Experimental results

As measured, Ti4P3 (I-43d, 28 atoms per cell, diffraction) is found to have a unit cell volume of 410.1 Å³.
As measured, Fe2SiO4 (spinel, Fd-3m, Z = 8, single crystal, 293 K, X-ray diffraction) is found to have a unit cell volume of 558.9 Å³.
As measured, Co2As (Fe2P type, P-62m, Z = 3) is found to have a unit cell volume of 113.3 Å³.
Hf2SC (P63/mmc, 8 atoms per cell, powder XRD) was studied experimentally, and its unit cell volume equals 118.2 Å³.
ErAu (Cmcm, Z = 4) was studied experimentally, and its unit cell volume equals 180.7 Å³.
Cr2MnS4 (spinel, Fd-3m, Z = 8) was studied experimentally, and its unit cell volume equals 1021 Å³.
As measured, FeTe2 (pyrite, Pa-3, Z = 4, synthesized under high pressure) is found to have a unit cell volume of 249.3 Å³.
Rb(UO2)(NO3)3 (R-3c, hexagonal axes, 96 atoms per cell) was studied experimentally, and its unit cell volume equals 1441 Å³.
U2Pt2Sn (P42/mnm, 20 atoms per cell, X-ray diffraction) was studied experimentally, and its unit cell volume equals 434.5 Å³.
SnS (Pnma, Z = 4, diffraction) was studied experimentally, and its unit cell volume equals 196.3 Å³.
As measured, Pd (Fm-3m, 4 atoms per cell, corrected for zero-point effects) is found to have a unit cell volume of 58.19 Å³.
C5H15B10O2I (P-1, 66 atoms per cell, 173 K, diffraction) was studied experimentally, and its unit cell volume equals 698.7 Å³.
As measured, HoRhIn5 (P4/mmm, 7 atoms per cell, single crystal, single-crystal X-ray diffraction) is found to have a unit cell volume of 155.7 Å³.
As measured, KMnF3 (cubic perovskite, Pm-3m, Z = 1, X-ray diffraction) is found to have a unit cell volume of 73.14 Å³.
As measured, Sr2FeMoO6 (tetragonal double perovskite, I4/m, 20 atoms per cell, 11.69% Fe/Mo antisite defects, X-ray Rietveld refinement) is found to have a unit cell volume of 245.4 Å³.
NaSm3GeS7 (hexagonal, P63, 24 atoms per cell, single crystal) was studied experimentally, and its unit cell volume equals 496.1 Å³.